Simulation summary

r2SCAN run on Ca3LaSbTe3 in P4/mmm finished: net magnetization = 0.0 μB per atom
r2SCAN run on Ba2PbMoO6 in R3 finished: formation energy per atom = -2.4 eV/atom
the Hubbard-I limit (on PBEsol, with multiplets scaled to measurement) run on LaEu2Pd4As4 in Pmmm, orthorhombic finished: Hubbard-I f-ion valence = 2
r2SCAN run on (112)-oriented YPd2Si2 surface in I4/mmm, tetragonal finished: vacuum work function = 4.3 eV
r2SCAN run on Ac3RhIr2Sn3 in P-62m, hexagonal finished: net magnetization = 0.0 μB per atom
PBEsol run on zinc-blende cadmium(II) sulfide in F-43m, cubic, +4.5% biaxial strain in the (001) plane (remark: doubtful) finished: one-third of the trace of the high-frequency dielectric tensor = 6.617, mean κ_lat (T = 300 K) = 14.64 W/m-K, κ_lat ⊥ c at 300 K = 15.64 W/m-K, phonon thermal conductivity along the c-axis at 300 K = 12.62 W/m-K, average κL at 300 K (isotopically pure) = 15.37 W/m-K, mean long-wavelength refractive index = 2.572 [observed: unstrained CdS (greenockite, P63mc): thermal conductivity = 14 W/(m K) (in the basal plane), thermal conductivity = 16 W/(m K) (along c); unstrained CdS (hawleyite, F-43m): refractive index = 2.5 (at 589 nm); unstrained CdS (hexagonal, P63mc): thermal conductivity = 15.9 W/(m K) (single crystal, 298 K); unstrained CdS (zincblende, F-43m): electronic permittivity = 5.27]
r2SCAN run on La2NCl in R-3m, rhombohedral finished: ρ_calc = 6.17 g/cm³, energy above the lowest-energy combination of other phases = -36 meV atom⁻¹, cohesive energy per atom = 5.34 eV/atom, total density of states (TDOS) at EF = 0.26 per eV per atom
HSE06 run on niobium oxide trifluoride in Cm, monoclinic finished: computed electronic band gap = 5.3 eV
PBE run on rock-salt potassium bromide finished: mean atomic volume = 38 Å3/atom [observed: volume = 35.69 Å³/atom (diffraction)]
PBEsol run on palladium monoantimonide in P63/mmc, hexagonal, on the lattice of NiSb finished: average nearest-neighbor distance = 2.565 angstrom, ⟨d⟩ from the Pd site to its 8 NNs = 2.578 angstrom
r2SCAN run on InGa2P3 in I-4m2, tetragonal finished: computed electronic band gap = 1.7 eV
SCAN run on L12 HfRh3 finished: formation energy per atom = -0.8 eV/atom